Formula, Space group, Theory, Remark, Result, expt.
BaZr2O5, C2/m, r²SCAN, -, "pressure derivative of the band gap -15.1 meV/GPa; calculated slope of Eg versus the natural logarithm of volume 1.83 eV; calculated direct band gap deformation potential ∂Eg,dir/∂ln V 2.45 eV; bulk modulus (K) 121 GPa", -
W-Mn-Co-Ir compound WMnCoIr, "Pmmm, no. 47", r²SCAN, -, 400–700 nm absorption cross section per volume of a sphere in water in the small-particle limit 7.7 μm²/μm³; 700–1350 nm absorption cross section per volume of a sphere in water in the small-particle limit 3.0 μm²/μm³, -
cesium cerium neptunium sulfide Cs2CeNp2S6, "C2/m, no. 12", r2SCAN+rVV10, -, E_f -1.99 eV per atom, -
rubidium nickel palladium fluoride Rb2NiPd3F12, "C2, no. 5", r2SCAN+U, -, maximum sphere-projected spin moment 1.72 Bohr magnetons, -
yttrium bismuth oxide Y3BiO3, "C2/m, no. 12", r²SCAN, -, first moment of the normalized yttrium partial phonon density of states 166 cm-1; first moment of the normalized bismuth partial phonon density of states 81 cm-1; first moment of the normalized oxygen partial phonon density of states 372 cm-1, -
thortveitite-type Sc2Ge2O7, -, r²SCAN, -, density 4.20 g/cm^3; energy relative to competing phases 11 meV per atom; cohesive energy 6.01 eV per atom, -
copper aluminum selenide CuAl5Se8, "F-43m, no. 216", GGA-PBEsol, -, density 4.747 g/cm^3; avg. NN distance rNN 2.434 angstrom; lattice constant a 10.51 angstrom; mean first-shell distance ⟨R⟩ for the Al site 2.540 angstrom, -
titanium indium carbide Ti2InC, "P63/mmc, no. 194", HSE06+D3, -, bulk modulus K 162 GPa, bulk modulus = 148 GPa (MAX phase)
ZnGa2GeAs4, I-42m, r2SCAN+rVV10, -, hydrogenic donor ionization energy ED 3.6 meV; donor Bohr radius 142.4 angstrom; static relative permittivity εr screening a point charge 14.0, -
KAsS2, "C2/c, no. 15", r2SCAN+rVV10, -, net magnetic moment μ 0.00 Bohr magnetons per atom, -
iron bromide FeBr2, "P-3m1, no. 164", BLYP, it relaxed far from the starting structure, net magnetic moment μ 1.33 Bohr magnetons per atom, "saturation moment per atom = 1.416 μB (in a saturating field, 4.2 K, magnetization above the metamagnetic transition at 3.15 T)"
cesium silver hydride CsAgH3, "I4/mmm, no. 139", HSE, -, bulk modulus K 10 GPa, -